Simulation summary

| formula | space group | system | expt. | theory | remark | result |
|---|---|---|---|---|---|---|
| Cu8GeS6 | Pmn21 | - | formation enthalpy = -433.2 kJ/mol (EMF with Cu4RbCl3I2 solid electrolyte) | DFT-HSE06 | - | E_f -0.3 eV atom⁻¹ |
| orthorhombic ScCuAl | Imma | - | - | DFT-r2SCAN | - | reflectance at a wavelength of 450 nm 39 %; reflectance at a wavelength of 550 nm 52 %; reflectance at a wavelength of 633 nm 60 %; reflectance at a wavelength of 650 nm 61 % |
| rhombohedral AcSI | R-3m | calculated at 600 K | - | r²SCAN+rVV10 | - | cubic anharmonicity of the forces at classical thermal amplitudes as a percentage of the harmonic term 27; four-phonon scattering as a percentage of all scattering of heat-carrying phonons 16; percentage contribution of tunneling to thermal conductivity 5 |
| dolomite-type MgCd(CO3)2 | - | - | - | DFT-HSE06 | - | calculated E_gap 5.7 eV |
| Hf2N2S | P-3m1 | interstitial S, in the growth that favours it most | - | r²SCAN with HSE06 band edges | further charges may be stable | midgap formation energy 4.24 eV |
| rhombohedral Mg2Hg3Se3Te2 | R3m | biaxially strained by -3% in the (0001) plane | - | DFT-r2SCAN | - | lowest zone-center optical phonon frequency (negative if imaginary) 13.93 cm^-1 |
| monoclinic BaNdInO4 | P21/c | - | - | DFT-r2SCAN | - | compression modulus 111 GPa |
| orthorhombic Sr2TaNO3 | Cmcm | biaxially strained by -2.4% in the (010) plane | - | DFT-r2SCAN | - | maximum distance from Sr to its first-shell neighbors 2.799 Å; out-of-plane strain normal to (010) 1.884 % |